Compound & Symmetry & Case & Method & Remark & Result & observed \\
\hline
TaMg2LuN4 & C2/c & - & G₀W₀@r2SCAN (with r2SCAN's spin-orbit coupling added) & - & smallest direct bandgap in single-shot GW (G₀W₀) with spin–orbit effects 2.40 eV; calculated offset of the smallest direct gap above the band gap in G0W0 with SOC 0.05 eV & - \\
K3PO2S2 & Pnma & - & r2SCAN+rVV10 & - & total magnetic moment per atom 0.00 μB/atom & - \\
ZrS2 & P-3m1 & -1.5% (0001) biaxial strain, out-of-plane dimension fixed & PBE+D3(BJ) & - & mean nearest-neighbour distance 2.545 angstrom; min. Zr–1NN distance 2.545 angstrom; distance from Zr to its farthest first-shell neighbor 2.545 angstrom & - \\
NaBPO4F & Cc & - & HSE06 & - & calculated band gap 7.82 eV & - \\
GaAs & - & (001) plane strained biaxially by +1.2% & PBEsol & - & bulk modulus K 65 GPa & unstrained GaAs (cubic, F-43m): bulk modulus = 75 GPa \\
matlockite-type BaClF & P4/nmm & - & r²SCAN & - & V/N 23.4 Å^3/atom & volume = 23.56 Å³/atom (diffraction) \\
(S4Br2)(BBr3)2 & C2 & - & r2SCAN+D4 & - & mass density 2.96 g/cm^3; signed distance to the hull of all other phases (positive above) 33 meV per atom & - \\
YLiSb2 & P4/nmm & - & r²SCAN & - & enthalpy of formation -0.93 eV atom⁻¹ & - \\
Na2CaO2 & Cc & - & r²SCAN & - & enthalpy of formation -1.98 eV atom⁻¹ & - \\
ZnMgSe2 & P3m1 & - & PBEsol & - & softest optical mode frequency at q = 0 (negative if unstable) 50.13 cm^-1; average ε_∞ 6.023; directionally averaged long-wavelength refractive index 2.454 & - \\
calcite-type ScBO3 & R-3c & - & HSE06 & - & calculated lowest direct bandgap 6.30 eV & - \\
Ga6NP5 & C222 & (001) plane strained biaxially by -1.2% & PW91 & - & directional harmonic mean hole mass ⟨1/m_h*⟩⁻¹ 0.198 m₀ & - \\
ZrHf4N5 & Immm & O_{N} (site 3 of 3), O doping level: 10% & r²SCAN & - & electronic DOS in a window of about ±0.4 eV centered on the Fermi energy 0.302 states/eV per atom & - \\
MgO & - & sheared by +1.12% between the [001] and [110] axes & HSE06@PBE & - & calculated band gap 6.42 eV & unstrained MgO (Fm-3m): band gap = 7.6 eV \\
Zr2SbI2 & P-3m1 & - & PBE & - & mass density 5.46 g/cm^3; signed distance to the hull of all other phases (positive above) 139 meV per atom; cohesive energy 4.25 eV atom⁻¹; Fermi-level density of states 0.43 per eV per atom & - \\
SnCd3Se5 & C222 & - & r2SCAN+rVV10 & - & V/N 28.8 Å^3/atom & - \\
KCl & - & at 8 gigapascals & LDA & doubtful & average linear thermal expansion coefficient at 300 K 9.862 10⁻⁶/K; Grüneisen coefficient at a temperature of 300 K 1.060 & KCl (Fm-3m) at ambient pressure: linear thermal expansion coefficient = 36.9 10⁻⁶/K (283 K), Grüneisen parameter = 1.6 (298.15 K, thermodynamic) \\
PbGeBiAs & R3m & (10-10) plane strained biaxially by -0.75% & rev-vdW-DF2 & - & calculated band gap 0.00 eV & - \\
Zr3Co3Ge3H2 & P-62m & - & r²SCAN & - & total magnetic moment per atom 0.00 μB/atom & - \\
NdLiCs2F6 & Fm-3m & - & PBE & - & mass density 4.69 g/cm^3; signed distance to the hull of all other phases (positive above) 25 meV per atom & - \\
spinel CdLu2Se4 & - & Ag_{i} & r2SCAN+rVV10 & - & Ag binding energy (one added atom) -1.88 eV; effective volume of one added silver atom 12.4 Å3; ΔM_tot of the cell on adding one Ag atom 0.00 Bohr magnetons & - \\
Al2BP3 & I-4m2 & - & HSE06 & - & calculated max. energy gap near E_F 1.572 eV; calculated energy gap between occupied and unoccupied states 1.572 eV & - \\
MgLi6O & R-3m & - & r2SCAN+rVV10 & - & V/N 16.2 Å^3/atom & - \\
VHfS4 & P2/m & two-dimensional structure, number of layers: 2 & r2SCAN+rVV10 & - & electronic DOS in a window of about ±0.2 eV centered on the Fermi energy 0.300 states/eV per atom; spin polarization near the Fermi level 93.46 %; maximum local spin moment 1.238 Bohr magnetons & - \\
RhLiSiO4 & Imma & - & r²SCAN & - & total magnetic moment per atom 0.00 μB/atom & - \\
KBiTe2 & R-3m & - & rev-vdW-DF2 & - & enthalpy of formation -0.62 eV atom⁻¹ & - \\
Ag & Fm-3m & - & SCAN & - & electronic DOS in a window of about ±0.2 eV centered on the Fermi energy 0.255 states/eV per atom; average v_F 14.78 10⁵ m/s & - \\
HfAl4GeSi2O14 & Cm & - & r²SCAN & - & ⟨d_NN⟩ (Al site, 6-fold coordination) 2.048 angstrom & - \\
La2O2Se & P-3m1 & ε_[0001] = +1.5%, uniaxial & PET-MAD-S 1.6 (machine-learned potential) & - & directionally averaged lattice thermal conductivity κ_L at 300 K 8.281 W/(m K); in-plane (⊥ c) lattice thermal conductivity at 300 K 8.850 W/(m K); c-axis phonon thermal conductivity κ_ph at T = 300 K 7.144 W/(m K); orientation-averaged phonon thermal conductivity at 300 K for isotopically pure material 8.459 W/(m K) & - \\
InBe2N2Cl & P-6m2 & - & PBE & - & softest optical mode frequency at q = 0 (negative if unstable) -69.59 cm^-1 & - \\
coloradoite (HgTe) & - & (1 1 0) slab, slab thickness = 7.1 Å & HSEsol & - & calculated lowest direct bandgap 1.288 eV & bulk HgTe (F-43m): band gap = 0 eV (a semimetal, at an unstated temperature) \\
B2AsSb & R3m & ε_[0001] = -3%, uniaxial & r²SCAN & - & V/N 15.6 Å^3/atom & - \\